Simulation summary

We ran PBEsol+U+V (U and V by linear response) on Al3CrO6 in R3 and found that its E_g (PBEsol+U+V) is 4.96 eV. When Tl2MnF6 in P-3m1 is calculated with PBE, the magnetic moment is 0.00 μB/atom. We ran r²SCAN+U on CdFeF6 in P-1 and found that its crystal density is 4.36 g/cm3 and its energy relative to competing phases is 14 meV atom⁻¹. We ran r²SCAN on NbVTcGa in F-43m and found that its magnetic moment is 0.50 μB/atom. We ran PBE on HfN/HfO2/SiO2 (t_HfO2 = 2.2 nm, t_SiO2 = 0.5 nm, O plane with 1 C + 2 N, 2nd plane with 3 C + 1 vac.) and found that its threshold voltage (Vt) is -0.256 V, its log₁₀ of the gate current density J_g is -2.04 A/cm², its channel sheet density N_s is 17.3 10¹²/cm², its effective work function is 3.94 eV and its interface separation work (W_sep) is 8.05 J m-2. We ran r²SCAN on Rb2WO2F4 in Cm and found that its average volume per atom is 16.7 Å³/atom. When Ag2ZnGeTe4 in I-42m is calculated with r²SCAN+rVV10, the enthalpy of formation is -0.15 eV atom⁻¹. When ordered Mn2CoGa0.5Al0.5 in P1 is calculated with r²SCAN, the maximum atomic magnetic moment μ_max is 3.50 Bohr magnetons, the μ_0M_s is 1.87 T and the absolute value of the spin polarization at E_F is 26 %. When TbPO4 in P21/c is calculated with r²SCAN (remark: 4f moments left out), the magnetic moment is 0.00 μB/atom. We ran r²SCAN on Fe2TaIn in Fm-3m and found that its G-modulus is 89 GPa and its Young's modulus is 224 GPa. We ran r²SCAN on ZrTi2N in Imma and found that its average volume per atom is 15.2 Å³/atom. When ordered MoS0.25Se1.75 in P3m1 ((0001)-plane biaxial strain: +1.6%, cell clamped out of plane) is calculated with HSE06@PBE, the calculated smallest direct gap is 1.403 eV. We ran GLLB-SC on CsO in Immm and found that its calculated smallest direct gap is 4.756 eV. Measurements on HfO2 (phase not stated) find a static permittivity of 25 (gate dielectric). We ran PBEsol on HfO2 in I4_1/amd (fixed TiO2 cell) and found that its static k value is 15.1. We ran PBE on WRuN in P4/nmm and found that its average volume per atom is 11.6 Å³/atom. When PbSnS2(10-10) in R-3m (thickness t = 7.1 Å) is calculated with PBEsol, the mean nearest-neighbor separation is 2.663 angstrom, the film thickness measured between the outermost atomic centers is 6.231 angstrom and the shortest interatomic distance is 2.593 angstrom. We ran r²SCAN+rVV10 on ZrAu2Zn in Fm-3m and found that its compression modulus is 152 GPa. When ordered AlP0.5As0.5 in P3m1 ((0001)-plane biaxial strain: +3.6%, cell clamped out of plane) is calculated with GW (G0W0 from PBE), the calculated smallest direct gap is 2.236 eV. When Pb in Fm-3m is calculated with LDA, the electronic DOS in a window of about ±0.2 eV centered on the Fermi energy is 0.480 states/eV per atom and the average band velocity magnitude at E_F is 14.59 10⁵ m/s. We ran r²SCAN on IrO2Cl in Cmcm (remark: the magnetic order is undecided) and found that its maximum atomic magnetic moment μ_max is 0.09 Bohr magnetons, its μ_0M_s is 0.05 T, its absolute value of the spin polarization at E_F is 7 % and its energy advantage of parallel spin alignment over the best alternative arrangement is 0.0 meV per magnetic atom. As measured, NaAlGe (P4/nmm) has a volume of 21.46 Å³/atom (diffraction). We ran PET-OMat-S (machine-learned potential) on NaAlGe in P4/nmm and found that its average volume per atom is 21.8 Å³/atom. We ran r²SCAN+rVV10 on Al2O2ClF in P2_1 and found that its average volume per atom is 17.6 Å³/atom. We ran an optimally tuned hybrid with spin-orbit coupling on Cs2AgGaCl6 in Fm-3m and found that its calculated E_gap is 3.81 eV. When BaTiTe3 in Cmc2_1 is calculated with r²SCAN, the enthalpy of formation is -1.28 eV atom⁻¹.